First-principles data

According to r²SCAN, AuNb4 [Fmmm, no. 69] has an interband part of Im ε(ω) at a photon energy of 0.5 eV of 109, an interband part of Im ε(ω) at a photon energy of 0.75 eV of 70, an interband part of Im ε(ω) at a photon energy of 1 eV of 52, an interband part of Im ε(ω) at a photon energy of 1.25 eV of 41, an interband part of Im ε(ω) at a photon energy of 1.5 eV of 36 and an interband part of Im ε(ω) at a photon energy of 2 eV of 21.

According to r²SCAN, chalcopyrite BeGeP2 has a static ε_r of 11.

At the r²SCAN level, the (101) surface plane of Nb2Ta13 [P42/mnm, no. 136] shows a γ_surf of 2.7 J m-2.

At the r2SCAN+U and HSE06 level, MoNbSnO6 [P42nm, no. 102] (remark: signs depend on the cell's orientation) shows a piezoelectric strain constant d15 of 5.7 pC/N, a piezoelectric strain constant d31 of 1.4 pC/N and a piezoelectric strain constant d33 of -0.9 pC/N.

At the r²SCAN level, Au2Ca5 [C2/c, no. 15] (no spin) shows a D_calc of 4.45 g/cm^3, an E_coh of 3.04 eV per atom and a total density of states (TDOS) at E_F of 0.764 per eV per atom.

According to r²SCAN, SnY2CaO6 [R-3, no. 148] has an electric field gradient V_zz at Ca of 2.56 ×10²¹ V/m², a η_Q(Ca) of 0.00, a magnitude of the Ca quadrupole coupling constant of 2.52 MHz, a highest NQR transition frequency for Ca of 0.541 MHz, an electric field gradient V_zz at Y of 13.5 ×10²¹ V/m² and a η_Q(Y) of 0.00.

At the r²SCAN level, CrMo2Ta3 [Cmmm, no. 65] shows a shortest Ta–Cr distance of 2.70 Å and a shortest Ta–Mo distance of 2.75 Å.

According to r2SCAN+DMFT at 600 K, paramagnetic, cubic MoBaO3 (double counting: following, bands: r2scan, kelvin: 600) has a band gap of the paramagnetic state from DMFT of 0.0 eV.

At the r2SCAN + SOC level, cesium hexafluorophosphate [R-3m, no. 166] shows an energy separation of the spin-split valence bands of 0.00 meV, a valence-band spin-splitting coefficient α of 0.00 eV Å, a conduction band spin-splitting energy of 0.00 meV and a SOC-induced spin-splitting parameter α (conduction band) of 0.00 eV Å.

At the r²SCAN level, RbCd(CO3)F [P-6c2] shows a static ε_r of 6.

At the GW (G₀W₀@r2SCAN) level, CuAu-ordered Ga2AsP [P-4m2] shows a theoretical minimum direct energy gap of 2.08 eV, a quasiparticle weight at the valence band maximum of 0.78, a Z factor at the conduction band edge of 0.80, a theoretical electronic band gap E_g with SOC included of 1.97 eV and a theoretical E_g^dir (with SOC) of 2.01 eV. In experiments on Ga2AsP (alloy, F-43m), the band gap is 2.0 eV (300 K). In experiments on GaP0.5As0.5 (alloy, F-43m), the smallest direct gap is 2.04 eV (polycrystal, 1e+17 carriers per cm³, 300 K, electroreflectance).

According to r2SCAN+rVV10 shifted to the HSE06 gap, NiPS4 [P-1] has a direct optical absorption onset E_onset at 10 μm⁻¹ of 1.66 eV and an ideal solar cell efficiency η (thickness L = 0.5 μm, direct absorption) of 29.4 %.

At the r²SCAN level, Ni2Hf2Sc [P4/mbm, no. 127] shows a theoretical energy band gap of 0.0 eV.

According to HSE, zinc monoarsenide [Pbca, no. 61] (at 12 GPa) (remark: doubtful) has a theoretical direct band gap of 1.824 eV.

According to r²SCAN, LaNiSb [I41md] has a DOS(E_F) (with SOC) of 0.55 per eV per atom.

According to r²SCAN, CdZn2Rh6Ba3 [C2/m, no. 12] has a D_calc of 7.275 g/cm^3, a mean distance to the closest neighbouring atom of 2.647 Å, a cell parameter a of 7.829 Å, a lattice constant b of 13.56 Å, a c of 6.058 Å and a conventional-cell β of 115.4 deg.